Simulation summary

According to PET-OMat-S (machine-learned potential), rhombohedral GeSi8C (space group R3m) (+0.5% biaxial strain in the (10-10) plane) (remark: without LO-TO splitting) has a top zone-centre optical mode of 724 cm⁻¹.
According to hybrid DFT (HSE06), orthorhombic Hf3TiCN3 (space group Pmmm) (remark: without LO-TO splitting) has a top zone-centre optical mode of 660 cm⁻¹.
According to DFT (r2SCAN), 10H-zinc sulphide (+1.5% biaxial strain in the (11-20) plane, other dimensions held) (remark: without LO-TO splitting) has a top zone-centre optical mode of 330 cm⁻¹. Experiment gives unstrained ZnS (F-43m) a highest zone-centre phonon of 277 cm⁻¹ (Raman scattering at room temperature).
At the DFT (PBEsol) level, RhPt2Cu (space group Pmmm) (remark: without LO-TO splitting) shows a top zone-centre optical mode of 223 cm⁻¹.
According to DFT (r2SCAN), triclinic Nb2MoO8 (space group P1) (remark: without LO-TO splitting) has a top zone-centre optical mode of 957 cm⁻¹.
At the DFT (PBEsol) level, rhombohedral Zn4SnTe5 (space group R-3m) (remark: without LO-TO splitting) shows a top zone-centre optical mode of 158 cm⁻¹.
At the rVV10 level, tetragonal mercury(I) fluoride (space group I4/mmm) (at 8 GPa) (remark: without LO-TO splitting) shows a top zone-centre optical mode of 316 cm⁻¹.
According to DFT (PBEsol), trigonal Cd2HgZn3O6 (space group P3m1) (on the lattice of Mg2HgZn3O6) (remark: without LO-TO splitting) has a top zone-centre optical mode of 640 cm⁻¹.